Formula & Symmetry & Case & Method & Remark & Result & experiment \\
\hline
In$_2$Pt$_2$PdZr$_3$Mg & Amm2 & (010) face, Zr-terminated, with Pt beneath & r²SCAN & - & work function 4.1 eV & - \\
ZrS$_3$ & Cmcm & - & r2SCAN+rVV10 & elastically unstable & density 3.65 g/cm³ & ZrS3 (monoclinic, P21/m): density = 3.66 g/cm³ (298 K) \\
MgLi$_6$ & R$\bar{3}$ & - & r2SCAN+rVV10 & - & elongation of the equilibrium shape 1.07; flatness of the equilibrium shape 1; share of the equilibrium shape on its main form of face 18 %; mean surface energy of the equilibrium shape 0.60 J/m²; formation energy of a 5 nm particle 0.088 eV per atom; sphericity of the equilibrium shape 0.97 & - \\
GeTeSe & Pmm2 & - & r2SCAN+rVV10 & - & interband ε2 (3 eV) 7.0; interband ε2 (5 eV) 9.1 & - \\
η-Ni$_3$Ti & - & - & AM05 & - & volume 11 Å³/atom & volume = 11.67 Å³/atom (diffraction) \\
ScSbSe$_3$ & R3m & - & r2SCAN+rVV10 & - & distance to the next valence band 0.82 eV & - \\
MnPuO$_6$H$_2$ & Cm & - & r²SCAN & - & energy above hull 119 meV/atom; cohesive energy 4.69 eV/atom; density 6.08 g/cm³; formation energy with spin-orbit coupling -1.919 eV/atom & - \\
Ti$_2$Ac$_3$LiO$_9$ & P$\bar{3}$m1 & - & r²SCAN & - & mean electron effective mass 1.50 m_e & - \\